First-principles data

| Compound | Space group | System | Theory | Remark | Calculated E_gap [eV] | measured |
|---|---|---|---|---|---|---|
| KCd2AlS4 | I-42m | - | HSE | - | 2.5 | - |
| B7N5P2 | I-4m2 | at 5 GPa | CAM-B3LYP | doubtful: the k-mesh, or the interpolation on it, may be too coarse | 6.9 | - |
| NbSeS | R-3m | 2/2 SL | rev-vdW-DF2 | - | 0.0 | - |
| GaAl2N3 | P6_3mc | 4 GPa | HSE | - | 4.7 | GaAl2N3 (alloy, P63mc): band gap = 4.87 eV (film, optical transmittance and reflectance) |
| TiNb2Si6 | C222 | - | BEEF-vdW | - | 0.0 | - |
| Ba2MgF6 | I4/mmm | +0.75% biaxial strain in the (001) plane | B1WC | - | 8.7 | - |
| TiTaP | Pmmn | - | HSE03 | - | 0.0 | - |
| Ba2ZrTiO6 | Fm-3m | - | GGA-PBEsol | - | 2.4 | Ba2ZrTiO6 (alloy, Pm-3m): band gap = 3.3 eV (diffuse reflectance) |
| alpha-zinc diphosphide | P4_32_12 | [001]–[100] shear strain: +3% | GGA-PBEsol | - | 1.3 | unstrained ZnP2 (P41212): band gap = 2.18 eV (single crystal, 293 K) |
| spinel zinc indate | Fd-3m | - | HSE | - | 3.0 | - |
| NiSnP | F-43m | - | HSEsol | - | 0.0 | - |
| ordered Ga0.2Al0.8As0.8Sb0.2 | I-4m2 | - | evGW0@PBEsol | - | 1.6 | - |
| Cd2PdBr8 | C2/m | - | HSE | - | 1.6 | - |
| ordered Hg0.5Zn0.5S0.75Te0.25 | R3m | - | HSE | - | 0.0 | - |
| GeSi6C | P3m1 | keeping the SnSi6C lattice | DFT-LDA | - | 0.0 | - |
| PtIn4 | Im-3m | - | optB88-vdW | - | 0.0 | - |